Calculations on the (11-20) surface of rhombohedral Be₆NiZn [No. 166] (t_film = 9.2 Å) with PBEsol+DMFT yield an electronic heat capacity coefficient of 4.968 mJ/(mol K²).

Calculations on NpNTe [P4/nmm] with r2SCAN+rVV10 yield a hull distance of 30 meV atom⁻¹, a cohesive energy of 5.42 eV atom⁻¹, an electronic DOS g(EF) of 0.61 per eV per atom, a band value of the electronic specific heat coefficient of 4.32 mJ/(mol K²), a mass density of 10.73 g/cm^3 and a ΔHf (incl. SOC) of -1.372 eV atom⁻¹.

Calculations on cubic KTaO₃ [No. 221] (initialized in the P4mm phase) with PET-OMAD-S (machine-learned potential) yield a lowest zone-centre optic mode frequency (negative when imaginary) of 107.3 1/cm, a directionally averaged linear coefficient of thermal expansion (CTE) at 300 K of 6.914 10⁻⁶/K, an average Grüneisen parameter at 300 K of 1.503, a Cp(300 K) of 102.50 J/(mol K) and a third-law entropy at 298.15 K of 111.90 J/(mol K). In the lab, it shows a linear thermal expansion coefficient of 6.7 10⁻⁶/K (cubic perovskite, single crystal), a Grüneisen parameter of 1.3 (perovskite, single crystal, 298 K) and a heat capacity of 100 J/(mol K) (powder, 303.15 K, differential scanning calorimetry).

Calculations on tetragonal SrAu₃Al₄ [No. 123] with ab initio molecular dynamics (r2SCAN, at a learned potential's melting point) yield a latent heat of fusion (AIMD) of 167.2 kJ/mol, a ΔV_fus/V_solid of 4.3 %, a mean atomic volume of the crystal at the computed melting point from first-principles molecular dynamics of 21.37 Å³ per atom, a density ρ in the molten state at the predicted melting temperature (ab initio MD) of 7.32 g/cm^3 and an AIMD density of states at the Fermi level of the liquid at the calculated melting point of 0.37 per eV and atom.

Calculations on ScNi4Ga2 [Fmmm] with r²SCAN yield a hull distance of 95 meV atom⁻¹, a cohesive energy of 4.45 eV atom⁻¹, an electronic DOS g(EF) of 0.76 per eV per atom, a band value of the electronic specific heat coefficient of 12.46 mJ/(mol K²) and a mass density of 7.70 g/cm^3.

Calculations on orthorhombic CaAg₂ZnGa [No. 44] with r²SCAN yield a hull distance of 97 meV atom⁻¹, a cohesive energy of 2.65 eV atom⁻¹, an electronic DOS g(EF) of 0.38 per eV per atom, a band value of the electronic specific heat coefficient of 4.50 mJ/(mol K²) and a mass density of 6.37 g/cm^3.

With r²SCAN, we obtain for amorphous Zr79B13Si8 (remark: a learned potential made the glass) an electronic DOS g(EF) of 0.89 per eV per atom and an unrenormalised electronic heat capacity coefficient of 2.5 ×10⁻⁴ k_B/K per atom.

Calculations on cubic CdPd₃O₄ [No. 223] with r²SCAN yield a hull distance of 0.0 meV atom⁻¹, a cohesive energy of 3.85 eV atom⁻¹, an electronic DOS g(EF) of 0.14 per eV per atom, a band value of the electronic specific heat coefficient of 2.64 mJ/(mol K²) and a mass density of 8.62 g/cm^3.

Calculations on PtRhO4 [Cmmm] with r²SCAN yield a hull distance of 14 meV atom⁻¹, a cohesive energy of 4.52 eV atom⁻¹, an electronic DOS g(EF) of 0.39 per eV per atom, a band value of the electronic specific heat coefficient of 5.46 mJ/(mol K²), a mass density of 9.42 g/cm^3 and a ΔHf (incl. SOC) of -0.796 eV atom⁻¹.

With r²SCAN, we obtain for tetragonal Nb₂RhSi₂ [No. 127] a hull distance of 94 meV atom⁻¹, a cohesive energy of 6.25 eV atom⁻¹, an electronic DOS g(EF) of 0.61 per eV per atom, a band value of the electronic specific heat coefficient of 7.15 mJ/(mol K²) and a mass density of 7.68 g/cm^3.

Calculations on orthorhombic MnRh₂ [No. 62] with r²SCAN yield a hull distance of 18 meV atom⁻¹, a cohesive energy of 4.98 eV atom⁻¹, an electronic DOS g(EF) of 0.98 per eV per atom, a band value of the electronic specific heat coefficient of 6.93 mJ/(mol K²) and a mass density of 10.53 g/cm^3.

Calculations on hexagonal IrAl₆Ge₂ [No. 189] with r²SCAN yield a hull distance of 72 meV atom⁻¹, a cohesive energy of 4.32 eV atom⁻¹, an electronic DOS g(EF) of 0.16 per eV per atom, a band value of the electronic specific heat coefficient of 3.51 mJ/(mol K²), a mass density of 5.58 g/cm^3 and a ΔHf (incl. SOC) of -0.270 eV atom⁻¹.

Calculations on amorphous Zr-Bi-Nb-O (cation ratio Zr:Bi:Nb = 50:39:11) with r2SCAN+rVV10 (remark: a learned potential made the glass) yield a vibrational entropy at 300 K of 2.72 k_B per atom and a zero-point energy of 61.4 meV atom⁻¹.

With r²SCAN, we obtain for monoclinic HfZrTiNi₃PdAs₄ [No. 6] a hull distance of 32 meV atom⁻¹, a cohesive energy of 5.01 eV atom⁻¹, an electronic DOS g(EF) of 0.14 per eV per atom, a band value of the electronic specific heat coefficient of 3.6 mJ/(mol K²), a mass density of 8.50 g/cm^3 and a ΔHf (incl. SOC) of -0.802 eV atom⁻¹.

With PBEsol+DMFT, we obtain for the (100) surface of Ti2VO4 [Fdd2] (4.7 Å film) an electronic heat capacity coefficient of 18.333 mJ/(mol K²).

With r²SCAN, we obtain for Pt4Cu3Ga [I4/mmm] a hull distance of 0.0 meV atom⁻¹, a cohesive energy of 5.02 eV atom⁻¹, an electronic DOS g(EF) of 0.37 per eV per atom, a band value of the electronic specific heat coefficient of 6.88 mJ/(mol K²), a mass density of 15.8 g/cm^3 and a ΔHf (incl. SOC) of -0.336 eV atom⁻¹.

Calculations on monoclinic Ca₂Mg₃Au₂In [No. 8] with r²SCAN yield a hull distance of 27 meV atom⁻¹, a cohesive energy of 2.90 eV atom⁻¹, an electronic DOS g(EF) of 0.46 per eV per atom, a band value of the electronic specific heat coefficient of 8.64 mJ/(mol K²), a mass density of 5.80 g/cm^3 and a ΔHf (incl. SOC) of -0.594 eV atom⁻¹.

With r²SCAN, we obtain for amorphous Co84B8Ta4Zr4 (remark: a learned potential made the glass) a vibrational entropy at 300 K of 3.44 k_B per atom and a zero-point energy of 40.3 meV atom⁻¹.

Calculations on CuCr(PO4)2 [P21/m] with r2SCAN+U yield a phonon entropy at 50 K of 6 J/(mol K), a phonon entropy at 100 K of 32 J/(mol K), a phonon entropy at 200 K of 106 J/(mol K), a phonon entropy at 298 K of 174 J/(mol K), a phonon entropy at 600 K of 336 J/(mol K) and a phonon entropy at 1000 K of 475 J/(mol K).

Calculations on Y2Ga4Al3 [Cmce] with r²SCAN yield a hull distance of 26 meV atom⁻¹, a cohesive energy of 3.86 eV atom⁻¹, an electronic DOS g(EF) of 0.31 per eV per atom, a band value of the electronic specific heat coefficient of 6.66 mJ/(mol K²) and a mass density of 5.23 g/cm^3.

With PBEsol+DMFT at 600 K with a fixed double counting, we obtain for orthorhombic Lu₂Ni₉Al [No. 65] a magnetic-ion character at the poorer band edge in DMFT, set to 0 if gapless or if a wide band determines the gap of 0.00 % and an electronic heat capacity coefficient by DMFT of 38 mJ/(mol K²).

Calculations on monoclinic Ca₃Y₂ScSe₆ [No. 12] with r²SCAN yield a hull distance of 33 meV atom⁻¹, a cohesive energy of 4.91 eV atom⁻¹, an electronic DOS g(EF) of 0.41 per eV per atom, a band value of the electronic specific heat coefficient of 11.5 mJ/(mol K²) and a mass density of 4.68 g/cm^3.

Calculations on trigonal LiTl₂CrF₆ [No. 164] with harmonic phonons (r2SCAN, with PBEsol+U's Born charges) yield a harmonic vibrational entropy at 298 K from r2SCAN of 315 J/(mol K), a r²SCAN-calculated harmonic lattice heat capacity Cv at 298 K of 219 J/(mol K), a highest Γ-point phonon frequency without LO-TO splitting (r2SCAN) of 559 1/cm, a largest imaginary phonon frequency (r2SCAN, given as negative, 0 if none) of 0 1/cm, a min ω_opt(Γ) (r2SCAN, < 0 if imaginary) of 31 1/cm and a phonon DOS centroid (r2SCAN) of 227 1/cm.

With r²SCAN, we obtain for orthorhombic Sr₆CaSn₃N₂ [No. 65] a hull distance of 8 meV atom⁻¹, a cohesive energy of 3.51 eV atom⁻¹, an electronic DOS g(EF) of 0.10 per eV per atom, a band value of the electronic specific heat coefficient of 2.9 mJ/(mol K²), a mass density of 4.62 g/cm^3 and a ΔHf (incl. SOC) of -0.825 eV atom⁻¹.